First-principles data

formula, space group, system, functional, result, measured
Bi3SbSe2Te4, Pm, "sheet, 2 layers", MACE-MPA-0+D3(BJ) (machine-learned potential), cleavage energy Ecl 0.45 J/m², -
CrPdKF6, "F-43m, No. 216", -, r2SCAN+U, largest atom-resolved magnetic moment 2.47 μ_B; μ0M 0.43 T; FM stabilisation energy against the most favourable competing order 23 meV per magnetic atom, -
SnTiO4, "R-3m, No. 166", fixed HfSnO4 cell, DFT-PBEsol, computed minimum direct band gap 1.364 eV, -
B1 VC, -, -, DFT (LDA), average DOS within approximately ±0.2 eV of the Fermi level 0.531 states/eV per atom; mean carrier speed at the Fermi energy 4.882 10⁵ m/s, -
Na3BN2, "P42/mnm, No. 136", -, DFT-r2SCAN, magnetic moment 0.00 μB per atom, -
TiCoNaO4, "P21/m, No. 11", -, DFT-r2SCAN, magnetic moment 0.00 μB per atom, -
MgAlF5·2H2O, "Imma, No. 74", -, r2SCAN+rVV10, mean atomic volume 9.0 Å^3/atom, volume = 9.32 Å³/atom (diffraction)
InLi4NaO4, "P2/c, No. 13", -, r2SCAN+rVV10, ΔHf -1.95 eV atom⁻¹, -